Reported measurements

Measurements on NbCr2 (Fd-3m, Z = 8) yield a unit cell volume of 341.5 Å³. By experiment, one obtains for Mg5NbB3O12 (Pnma, 84 atoms per cell, diffraction) a unit cell volume of 825.3 Å³. Measurements on K2CaP2O7 (P21/c, Z = 4, 293 K, diffraction) yield a unit cell volume of 702.6 Å³. Measurements on Cu2ZnGeS4 (stannite, I-42m, Z = 2, 300 K) yield a unit cell volume of 300 Å³. By experiment, one obtains for NaCa2Al4(CO3)4(OH)8Cl (tunisite, P4/nmm, Z = 2) a unit cell volume of 828.6 Å³. By experiment, one obtains for Hf (β (bcc), Im-3m, 2 atoms per cell, 2073 K) a unit cell volume of 47.24 Å³. By experiment, one obtains for MgCu2 (C15, Fd-3m, 24 atoms per cell) a unit cell volume of 354.9 Å³. Measurements on FePt (ordered FePt, P4/mmm, Z = 1, small tetragonal cell) yield a unit cell volume of 27.52 Å³. By experiment, one obtains for CaCO3 (Pnma, Z = 4, diffraction) a unit cell volume of 250.5 Å³. Measurements on CdGa2O4 (spinel, Fd-3m, Z = 8) yield a unit cell volume of 637.2 Å³. Measurements on SrAlSiH (P3m1, Z = 1, powder) yield a unit cell volume of 76.15 Å³. By experiment, one obtains for VTe (NiAs type, P63/mmc, Z = 2, 298 K) a unit cell volume of 82.44 Å³. Measurements on BiC6N3H6Cl4 (P-1, 40 atoms per cell, 200 K, diffraction) yield a unit cell volume of 607.6 Å³. By experiment, one obtains for Co2B (tetragonal CuAl2-type, I4/mcm, 12 atoms per cell) a unit cell volume of 106.3 Å³. Measurements on VZnSe2O7 (P21/c, 44 atoms per cell, 293 K, diffraction) yield a unit cell volume of 621.1 Å³. By experiment, one obtains for Th3N4 (hexagonal, R-3m, hexagonal axes, Z = 3) a unit cell volume of 355.3 Å³.